When Ru$_2$YB$_2$ [P6$_2$22] is calculated with DFT-r2SCAN, the mass per unit volume is 7.21 g/cm3, the signed distance to the hull of all other phases (positive above) is 78 meV per atom, the cohesive energy is 6.36 eV per atom and the density of states at the Fermi level is 0.43 per eV per atom.
When TaNbSi [P3m1] is calculated with DFT-r2SCAN, the c$_{13}$ is 140.8 GPa, the c$_{33}$ is 279.2 GPa, the c$_{44}$ is 77.42 GPa, the Drude ħω_p (rms average over x, y and z) is 4.702 eV, the bare in-plane plasma frequency ω$_p$,ab is 4.992 eV and the c-axis Drude plasma frequency is 4.062 eV.
Experimentally, YTaO4 (M' monoclinic, P2/c) has a density of 7.55 g/cm³ (lightly doped phosphor). We ran DFT-r2SCAN on M'-type yttrium tantalate and found that its mass per unit volume is 7.52 g/cm3, its signed distance to the hull of all other phases (positive above) is -65 meV per atom and its cohesive energy is 7.44 eV per atom.
We ran G0W0 with the Bethe-Salpeter equation (from r2SCAN) on Cs3Ca3H2Cl7 [P4/mmm] and found that its calculated optical gap E$_{opt}$ from G_0W_0 plus the Bethe-Salpeter equation is 5.88 eV, its lowest G₀W₀-BSE excitation energy at Q = 0 is 5.89 eV and its calculated binding energy of the exciton associated with the optical gap is 1.33 eV.
We ran SevenNet-0 (machine-learned potential) on PdSnS$_2$ [Imma] and found that its volume is 22.6 Å³/atom.
When B1 strontium telluride (at p = 0.5 GPa) is calculated with WC, the electron effective mass is 0.33 m_e.
When RuSc$_2$LiC$_4$ [Immm] is calculated with DFT-r2SCAN, the heat of formation is -0.29 eV per atom.
As measured, CdSe (P63mc) has a volume of 28.05 Å³/atom (diffraction). When zinc-blende cadmium selenide is calculated with Stillinger-Weber (force field), the volume is 27.7 Å³/atom.